r2SCAN meta-GGA run on V-Co-Al compound VCo3Al2 (space group P4/mmm, no. 123) finished: d(log moment)/d(log volume) = 1.51, bulk modulus (K) = 184 GPa
r2SCAN meta-GGA run on Mg3AgGa12 (space group P4/mmm) finished: mean Bader basin volume V_Bader of Mg = 6.3 Å3, mean Bader basin volume V_Bader of Ag = 18.4 Å3, mean Bader basin volume V_Bader of Ga = 20.6 Å3
HSE12s run on SbNiF6 (space group R-3, no. 148), at 6 GPa finished: magnetic moment = 0.12 μB/atom
r²SCAN+U+rVV10 run on Bi2FeO7Se2Cl3 (space group P2_1/m, no. 11) finished: Bi a-axis RMS displacement at 298 K = 0.105 Å, rms displacement u_rms of Bi along [010] at T = 298 K = 0.097 Å, rms vibrational amplitude of bismuth in the c direction at 298 K = 0.119 Å, Fe a-axis RMS displacement at 298 K = 0.092 Å, rms displacement u_rms of Fe along [010] at T = 298 K = 0.073 Å, rms vibrational amplitude of iron in the c direction at 298 K = 0.091 Å
SCAN+rVV10 run on KHF2 (space group R-3m, no. 166) finished: V/N = 16.5 Å³ per atom [experiment: KHF2 (I4/mcm): volume 13.68 Å³/atom (diffraction)]
r2SCAN meta-GGA run on Sm2Si2O7 (space group P-1, no. 2) finished: bulk modulus B0 = 92 GPa
r²SCAN+U run on nickel molybdenum oxide NiMoO3 (space group Pnma, no. 62) finished: maximum local magnetic moment = 1.61 μ_B, μ0M = 0.00 T, energy advantage of parallel spin alignment over the best alternative arrangement = -92 meV per magnetic atom
HSE06 hybrid DFT run on zinc-blende CdTe, Na atom occupying a Cd lattice site complexed with a Te-site vacancy (Na_Cd–V_Te) finished: net spin moment at charge +1 = 0 μ_B, net spin moment at charge -1 = 0 μ_B
DD-PBE0 run on CaGeS2 (space group Fd-3m, no. 227) finished: calculated band gap = 2.66 eV
r2SCAN meta-GGA run on ZrGaSbO6 (space group P4_2nm, no. 102) finished: energy above the hull (EAH) = 49 meV per atom, atomisation energy per atom = 5.52 eV atom⁻¹, crystal density = 6.08 g/cc, formation energy per atom including spin-orbit coupling = -2.392 eV atom⁻¹
SevenNet-0+D3(BJ) (machine-learned potential) run on Bi3SbS3Te3 (space group Pm, no. 6) finished: lowest ω_opt(Γ) (< 0 if imaginary) = -28.92 cm^-1
HSE06 + spin-orbit coupling run on yttrium indium oxide YInO3 (space group R-3c, no. 167), p-type carriers finished: peak relaxation-time-normalized power factor at 300 K = 33 ×10¹⁰ W/(m K² s), peak relaxation-time-normalized power factor at 600 K = 59 ×10¹⁰ W/(m K² s), peak relaxation-time-normalized power factor at 900 K = 70 ×10¹⁰ W/(m K² s)
r2SCAN meta-GGA run on ruthenium iridium silicide RuIrSi2 (space group Cm, no. 8) finished: mean Bader basin volume V_Bader of Ru = 15.2 Å3, mean Bader basin volume V_Bader of Ir = 17.9 Å3, mean Bader basin volume V_Bader of Si = 9.3 Å3
r²SCAN+rVV10 run on C14H10ClN3O4 (space group P-1, no. 2) finished: mean Bader basin volume V_Bader of C = 9.3 Å3, mean Bader basin volume V_Bader of H = 5.3 Å3, mean Bader basin volume V_Bader of O = 16.6 Å3, mean Bader basin volume V_Bader of N = 11.1 Å3, mean Bader basin volume V_Bader of Cl = 30.3 Å3
r²SCAN+rVV10 run on C12H14Cl2I4N2Pb (space group P2_1/c, no. 14) finished: G-modulus = 4.3 GPa, Young's modulus = 11.6 GPa, Poisson ratio = 0.34, crystal density = 2.96 g/cc, bulk modulus (K) = 10.8 GPa, universal anisotropy = 3.0
GGA-PBEsol run on zirconium nickel phosphide ZrNiP (space group P-6m2, no. 187) finished: electronic density of states near the Fermi level (within about 0.2 eV) = 0.606 states/eV per atom, Fermi velocity averaged over the Fermi surface = 3.916 10⁵ m/s, shear modulus (VRH average) = 105.7 GPa, Hill-averaged Young's modulus = 267.4 GPa, elastic constant C11 = 367.0 GPa, elastic constant C12 = 153.8 GPa